Formula	Symmetry	Case	Method	Remark	Result	experimental value
Na2ZnSiO4	Pc	-	hybrid DFT (HSE06)	-	theoretical VBM–CBM gap 5.16 eV	-
CuAu-ordered Ga0.5Al0.5N	-	biaxial ε∥ = +1.5%, (110) plane	hybrid DFT (HSE06)	-	theoretical min. direct gap 3.984 eV	-
Ti	-	(11-20) film, about 7 Å thick, with Ni for the outermost Ti	optB86b-vdW	-	workfunction 4.66 eV	-
α-KHF2	-	at 8 GPa	PET-OMAD-S (machine-learned potential)	-	elastic stiffness constant C44 7.90 GPa; polycrystalline Poisson's ratio ν (Hill average) 0.400; longitudinal wave speed cL in a polycrystal 5.370 km s⁻¹; polycrystalline transverse sound velocity 2.196 km s⁻¹; Debye temperature derived from elastic moduli 331.0 K	-
LuTiGe	I4/mmm	-	DFT (r2SCAN)	-	density 8.18 g/cm³; decomposition energy ΔEd (compound minus competing phases) 12 meV/atom; cohesive energy (E_coh) 5.07 eV per atom; DOS at EF 0.43 per eV per atom	-
GaSb doped to 10^18.87 cm⁻³ with beryllium and grown at 400 °C with the anion chemical potential a fraction 0.8 of the way from the anion-poor to the anion-rich limit	-	-	VASP (PBEsol with hybrid band edges)	in holes, at the solubility limit	log10 of the doping limit in cm⁻³ 19.50	-
LiBC3	Fmmm	-	DFT (r2SCAN)	-	mean atomic volume 8.6 Å3/atom	-
antifluorite Li2S	Fm-3m	at 5 GPa	PET-OMAD-S (machine-learned potential)	-	mean atomic volume 13.6 Å3/atom	Li2S (Fm-3m) at ambient pressure: volume = 15.62 Å³/atom (diffraction)
Pd	Fm-3m	(111) surface, 11.4 Å film	DFT (r2SCAN)	-	DOS within ~0.2 eV of EF 2.112 states/eV per atom	-
PtSiS	P213, no. 198	-	r²SCAN, from the elastic constants	-	longitudinal sound velocity vl (polycrystalline average) 5.71 km s⁻¹; polycrystalline transverse sound velocity 3.27 km s⁻¹; elastic Debye temperature 424 K	-
AcSbO4	I41/a	-	DFT (r2SCAN)	-	formation energy per atom -2.53 eV per atom	-
PtRhNi2Si2	P-62m, no. 189	-	DFT (r2SCAN)	-	density 10.61 g/cm³; cohesive energy (E_coh) 5.60 eV per atom; DOS at EF 0.40 per eV per atom	-